DFT results

According to DFT-r2SCAN, AlB2-type ScB2 (space group #191) (+1.6% biaxial strain in the (10-10) plane) has a V/N of 10.3 A^3/atom. Experimentally, unstrained ScB2 (P6/mmm) has a volume of 10.08 Å³/atom (diffraction).
According to DFT-r2SCAN, A15 Cr3Si has a density of 6.67 g/cm³, a formation energy ΔEcp relative to the most competing phases of -17 meV atom⁻¹, a cohesion energy of 3.94 eV/atom and a density of states at the Fermi energy of 0.58 per eV per atom. In the lab, it shows a density of 6.52 g/cm³ (A15, pycnometric).
According to rev-vdW-DF2, KSnSb (space group P63mc) has a wavenumber of the lowest-lying optical phonon at the Brillouin zone centre (negative if imaginary) of 33.36 cm-1.
According to DFT-PBE, cubic Mg2Sn (remark: doubtful: differences from other cells or methods may come from unequal k-meshes, smearings or other settings) has an isotropic aggregate VP of 4.716 km s⁻¹, a transverse sound velocity vt of the polycrystalline aggregate of 2.801 km s⁻¹ and a θD from the mean sound velocity of 310.8 K. As measured, it has a Debye temperature of 240 K.
At the DFT-r2SCAN level, BaRhSb (barium rhodium antimonide) (space group #198) shows a V/N of 29.2 A^3/atom.
At the DFT-PBEsol level, fluorite CdF2 (at 3 GPa) shows an a of 5.350 angstrom, a density of 6.524 g/cm³, a mean nearest-neighbor separation of 2.317 angstrom, a min. Cd–1NN distance of 2.317 angstrom, a maximum first-shell Cd–neighbour separation r_max of 2.317 angstrom and a ΔV/V of -2.533 %. Experiment gives CdF2 (Fm-3m) at ambient pressure a density of 6.33 g/cm³ (298 K). Experiment gives CdF2 (cF12, Fm-3m) at ambient pressure a = 5.39 Å.
At the DFT-r2SCAN level, UIr2Ge2 (space group P4/nmm) shows a ΔEf of -0.65 eV/atom.
At the r2SCAN with the coupling to phonons level, CaTc2Si2 (calcium technetium silicide) (space group #139) shows an electronic heat capacity coefficient γel (r2SCAN functional) of 14.95 mJ/(mol K²).